When BaCuS$_{3}$ (P2$_{1}$/c) is calculated with r2SCANh, the formation energy is -1.05 eV per atom. We ran r2SCAN on rock-salt thorium nitride and found that its formation energy is -1.73 eV per atom. In the lab, it shows a formation enthalpy of -391.2 kJ/mol (298 K). When Y$_{3}$InN (Pm$\bar{3}$m) is calculated with HSE06, the formation energy is -1.14 eV per atom. We ran r2SCAN on YNiSn (P$\bar{6}$2m) and found that its formation energy is -0.68 eV per atom. When Al2C (R-3m) is calculated with r2SCAN, the formation energy is 0.10 eV per atom. When MnAgZn$_{6}$ (P4/mmm) is calculated with r2SCAN, the formation energy is -0.04 eV per atom. When CaIrZnAl (Amm2) is calculated with r2SCAN, the formation energy is -0.57 eV per atom. When Mo$_{3}$Rh$_{4}$Co (Cmm2) is calculated with r2SCAN+rVV10, the formation energy is 0.00 eV per atom. We ran r2SCAN+rVV10 on NaMn$_{2}$Te$_{4}$ (R$\bar{3}$m) and found that its formation energy is -0.57 eV per atom. When LaYSbP (R3m) is calculated with PBEsol, the formation energy is -1.39 eV per atom. When Nb$_{3}$B$_{2}$ (P4/mbm) is calculated with LDA, the formation energy is -0.68 eV per atom. We ran r2SCAN on Y$_{4}$N$_{2}$Te$_{3}$ (Pnnm) and found that its formation energy is -1.74 eV per atom. When In$_{3}$Sn$_{3}$Bi (P$\bar{1}$) is calculated with r2SCAN, the formation energy is 0.07 eV per atom. When Ti$_{3}$Mo$_{5}$ (P4/mmm) is calculated with r2SCAN+SOC, the formation energy is -0.12 eV per atom. We ran OFR2 on Ti$_{5}$Ni$_{6}$Al (Immm) (remark: doubtful: it includes the strain energy of another functional's geometry) and found that its formation energy is -0.43 eV per atom. When MgCo$_{6}$SbAs$_{3}$ (P$\bar{6}$m2) is calculated with r2SCAN, the formation energy is -0.07 eV per atom. When gamma-lithium iron dioxide (I4$_{1}$/amd) is calculated with r2SCAN+U, the formation energy is -1.95 eV per atom. When LiFeO2 (alloy, Fm-3m) is measured, the formation enthalpy is -750.7 kJ/mol, or -1.945 eV/atom (solution calorimetry). When HfNb$_{2}$C$_{2}$ (R$\bar{3}$m) is calculated with r2SCAN, the formation energy is -0.78 eV per atom. We ran r2SCAN on MgLaScIn (F-43m) and found that its formation energy is -0.36 eV per atom. We ran r2SCAN on Ti$_{2}$Fe$_{3}$Al (Cmcm) and found that its formation energy is -0.28 eV per atom. We ran PBEsol on Ti$_{3}$Pd$_{2}$ (I4/mmm) and found that its formation energy is -0.41 eV per atom. We ran r2SCAN on LaYNi$_{3}$ (Cmcm) and found that its formation energy is -0.30 eV per atom. We ran PET-OMAD-S+D3(BJ) (machine-learned potential) on Cs$_{4}$SSe (R$\bar{3}$m) and found that its formation energy is -1.18 eV per atom. When In$_{2}$AsP (Cm) is calculated with PBEsol, the formation energy is -0.19 eV per atom. We ran r2SCAN on Ba$_{2}$ZrTiN$_{4}$ (P4mm) and found that its formation energy is -1.52 eV per atom. When Nd3O4F (R-3m) is calculated with r2SCAN, the formation energy is -3.79 eV per atom. When Al$_{2}$B$_{4}$N$_{3}$P$_{3}$ (C222) is calculated with PET-OMAD-S (machine-learned potential), the formation energy is -0.46 eV per atom. We ran OFR2 on Rh$_{2}$Sb (Fm$\bar{3}$m) and found that its formation energy is -0.30 eV per atom. When GdCoTeO6 (P-31c) is calculated with r2SCAN+U, the formation energy is -2.04 eV per atom. We ran r2SCAN on V$_{12}$RhSn$_{3}$ (Pmmm) and found that its formation energy is -0.16 eV per atom. We ran r2SCAN+SOC on LaScCu2 (P4/mmm) and found that its formation energy is -0.19 eV per atom. When Cr$_{3}$Hf$_{4}$ (I4/mmm) is calculated with PET-OMat-S (machine-learned potential), the formation energy is 0.17 eV per atom.